Calculated properties

BeCd4Te5 (space group I-4) was studied in HSE, where its calculated band gap equals 1.92 eV.
Cu2CdSiS2Te2 (space group Fmm2) (P = 2 GPa) was studied in HSE12s, where its calculated band gap equals 1.25 eV.
Within r2SCAN+D3(BJ), ordered Hf0.5Zr0.5SeTe (space group C2/m) ((100)-plane biaxial strain: -2.4%, cell clamped out of plane) is found to have a calculated band gap of 0.00 eV.
ZnGa2SiO6 (space group P-3m1) (on the lattice of ZnGa2GeO6) was studied in HISS, where its calculated band gap equals 3.01 eV.
A random alloy of Sb1.875In0.125S3 (space group Pnma) was studied in HSE, where its calculated band gap equals 1.84 eV.
Li2BaGeTe3S (space group Cm) was studied in HSE, where its calculated band gap equals 1.21 eV.
Within WC, vacancy-ordered double perovskite Cs2TiCl6 is found to have a calculated band gap of 2.24 eV. When Cs2TiCl6 (Fm-3m) is measured, the optical gap is 2.54 eV (film, optical absorption onset).
Ca4Mg3In (space group R-3m) was studied in r²SCAN, where its calculated band gap equals 0.00 eV.
ScTeBr (space group Pmmn) was studied in HSE, where its calculated band gap equals 1.36 eV.
AsOF (space group P21) was studied in HSE06+D3(BJ), where its calculated band gap equals 5.39 eV.
Within HSE, a chemically disordered alloy of (Ti0.25Al0.75)2O3 (space group P-1) is found to have a calculated band gap of 2.39 eV.
NaLiO2 (space group P63/mmc) was studied in HSE, where its calculated band gap equals 3.71 eV.
Within HSE, Tl2HgTcCl8 (space group P-1) is found to have a calculated band gap of 2.78 eV.
Within GGA-PBEsol, Mg2AuN (space group R3m) is found to have a calculated band gap of 0.00 eV.
La2HfO4 (space group R-3m) was studied in r²SCAN, where its calculated band gap equals 0.00 eV.
C9H10P2 (space group P21) was studied in HSE06+D3, where its calculated band gap equals 4.09 eV.
Zr3AuAl3 (space group Cmcm) was studied in r²SCAN, where its calculated band gap equals 0.00 eV.
Within HSE, C6H8ClNO2 (space group P-1) is found to have a calculated band gap of 3.96 eV.
Sc2Hf (space group C2/m) was studied in r²SCAN, where its calculated band gap equals 0.00 eV.
C22H28MnN6O10S2 (space group P-1) was studied in HSE, where its calculated band gap equals 2.69 eV.
Within DFT-LDA, GaBN2 (space group P-4m2) (-1% [110] uniaxial strain) is found to have a calculated band gap of 2.99 eV.
Mg3Co7B2 (space group R-3m) was studied in r²SCAN, where its calculated band gap equals 0.00 eV.
Within HSE, Fe4Pd3Pt (space group Pmma) is found to have a calculated band gap of 0.00 eV.
fluorite ThO2 (geometry optimized with r2SCAN) was studied in G0W0@r2SCAN, where its calculated band gap equals 6.84 eV. Experimentally, it has a band gap of 5.4 eV (fluorite (cubic), single crystal, spectroscopic ellipsometry).